Calculated properties

| Formula | Space group | Case | observed | Method | Remark | Result |
|---|---|---|---|---|---|---|
| silicon ditelluride | No. 122 | - | - | GGA-PBEsol | - | computed energy gap 0.73 eV |
| Sc₄Ni₂RuGa | No. 166 | - | - | r²SCAN | - | rigidity modulus 52.8 GPa; Young's modulus 137 GPa; ν 0.30; mass density 5.84 g/cm3; K 112 GPa; AU 0.18 |
| SrInAsO | P63mc | - | - | r²SCAN | - | average longitudinal optical (LO) phonon energy 35 meV |
| indium arsenide | - | H interstitial defect | - | the study of a defect (r2SCAN, against HSE06's band edges) | - | defect formation energy E_f (EF at midgap, most favorable chemical potentials) 1.31 eV |
| NiIn2 | I4/mcm | - | - | TM | - | formation energy -0.19 eV atom⁻¹ |
| Sc-terminated ScB₂(0001)/Au(001) interface | - | - | - | r2SCAN+rVV10 | - | separation work 4.02 J m-2; interfacial work of adhesion (bounded above by 2γ of the metal) 2.79 J m-2; contact angle θ 0 degrees; interfacial spacing d 2.25 Å |
| HfAgAu₂ | No. 59 | - | - | r²SCAN | - | rigidity modulus 47.3 GPa; Young's modulus 129 GPa; ν 0.36; mass density 15.7 g/cm3; K 154 GPa; AU 0.71 |
| SrVRuAs₂ | No. 119 | - | - | r²SCAN | - | rigidity modulus 24.7 GPa; Young's modulus 67.0 GPa; ν 0.35; mass density 6.37 g/cm3; K 76.8 GPa; AU 0.30 |
| ZrTiInN | No. 164 | - | - | r²SCAN | - | average volume per atom 15.9 Å^3/atom |
| Ag₂Sc₂GeO₆ | No. 12 | at a temperature of 600 K | - | r²SCAN | - | κL ∥ a (within one 100 nm grain) 3.9 W/m·K; single-grain lattice thermal conductivity κl (b axis, 100 nm grain) 3.5 W/m·K; lattice thermal conductivity along the c axis within a single 100 nm grain 4.3 W/m·K |
| Pt₃CrO₈ | No. 186 | - | - | r²SCAN | - | spontaneous magnetization 0.17 T; spin polarization P at the Fermi energy 100 % |
| Eu2AmMoO6 | P-1 | - | - | r2SCAN+U | - | density of states at the Fermi energy 0.75 per eV per atom |
| Ba₂Cu₅Ga₄ | No. 69 | - | - | r²SCAN | - | n(Ga 4p) per atom summed over filled states 2.7; barycentre of the filled part of the Ga 4p band referenced to the Fermi energy -2.68 eV |
| Y₂MgZn₄Al₃ | No. 115 | - | - | r²SCAN | - | mean atoms-in-molecules (AIM) basin volume for Y 17.3 Å^3; mean atoms-in-molecules (AIM) basin volume for Mg 6.5 Å^3; mean atoms-in-molecules (AIM) basin volume for Zn 25.4 Å^3; mean atoms-in-molecules (AIM) basin volume for Al 15.5 Å^3 |
| MgCrO₃ | No. 63 | - | - | HSE | doubtful | computed energy gap 2.19 eV |
| TiRu₃RhAl₃(110) slab | No. 99 | film 8.5 angstroms in thickness | - | SevenNet-0 (machine-learned potential) | - | surface energy per unit area 2.00 J m-2 |
| ScFe3B2 | P6/mmm | - | - | r²SCAN | - | width of the energy range where the principal components of Re ε differ in sign 0.00 eV; mean ε2 over 800–2500 nm (interband only, no Drude term) 39 |
| ZrNbGa4 | F-43m | - | - | GGA-PBEsol | - | maximum zone-centre vibrational frequency of the computational cell 323.5 cm-1; Poisson's ratio νH in the Hill approximation 0.273; aggregate compressional wave velocity VP 5.395 km/s; polycrystalline transverse sound velocity 3.014 km/s; elastic Debye temperature θD 397.3 K |
| Ga₂Si₂O₇(110) slab | No. 12 | film 14.5 angstroms in thickness | - | HSE | - | surface electron affinity χ 4.04 eV |
| Pt2S3 | C2/m | B substituting for S (site 3 of 3), 1 in 18 | - | optB88-vdW | - | N(E) within ~0.4 eV of EF 0.210 states/eV per atom |
| AgGa2Te3I | P1 | - | - | r²SCAN | - | mass density 5.40 g/cm3; formation energy with respect to competing phases 46 meV atom⁻¹; cohesion energy 2.74 eV atom⁻¹ |
| Cs₄AsF | No. 15 | - | - | r2SCAN+rVV10 | - | n(F 2p) per atom summed over filled states 5.9; DOS-weighted average of E − E_VBM over occupied F 2p states -4.96 eV |
| Cs₂Na₂CeS₄ | No. 12 | - | - | r2SCAN+rVV10 | - | mean atoms-in-molecules (AIM) basin volume for Cs 38.6 Å^3; mean atoms-in-molecules (AIM) basin volume for Na 9.1 Å^3; mean atoms-in-molecules (AIM) basin volume for Ce 19.4 Å^3; mean atoms-in-molecules (AIM) basin volume for S 36.0 Å^3 |
| Mg₆ZnAl | No. 200 | - | - | r²SCAN | - | average volume per atom 20.4 Å^3/atom |
| Sr₃CrV₂O₉ | No. 164 | - | - | r2SCAN+U | - | ωp 2.01 eV; rms band velocity at the Fermi level 2.99 ×10⁵ m/s; product of resistivity and mean free path 38.8 ×10⁻¹⁶ Ω m²; smallest principal plasma frequency 1.71 eV; largest principal value of ωp 2.15 eV; ρλ product along the best axis 34.7 ×10⁻¹⁶ Ω m² |
| LaPtGaSi | No. 63 | - | - | r²SCAN | - | principal EFG component Vzz at the La site 3.28 ×10²¹ V/m²; η of the EFG at La 0.17; magnitude of CQ(La) 16.3 MHz; frequency of the uppermost La NQR line 3.49 MHz; principal EFG component Vzz at the Ga site -3.18 ×10²¹ V/m²; η of the EFG at Ga 0.75 |
| CoRuP | No. 129 | - | - | r²SCAN | - | net spin moment 0.00 μB/atom |
| NiAs-type PtPb | - | - | formation enthalpy -69.39 kJ/mol (high-temperature direct synthesis calorimetry) | RPBE | - | formation energy -0.23 eV atom⁻¹ |
| Re₄As₅S₄ | No. 216 | - | - | r²SCAN | - | spectral width of the hyperbolic region 0.00 eV; CIELAB chroma 3; color coordinate L* 72; a* (CIE 1976 L*a*b*) -3; CIELAB b* 1; minimum ħω_p over polarizations 1.64 eV |
| Rb₃Cu₂CoCl₉ | No. 164 | - | - | r2SCAN+U | - | formation energy -1.40 eV atom⁻¹ |
| Cs3Mn2SnBr9 | P-3m1 | - | - | r2SCAN+U+rVV10 | - | ΔE to next VB (same spin) 1.05 eV |
| BiCuMgS₃ | No. 11 | - | - | r2SCAN shifted to the HSE06 gap with spin–orbit coupling | - | computed absorption onset relative to the band gap 0.00 eV; direct absorption onset at α = 10 μm⁻¹ 1.48 eV; direct contribution to the absorption coefficient at 589 nm 22 per μm; ideal solar cell efficiency for a 0.5 μm thick absorber with direct absorption only 23.3 % |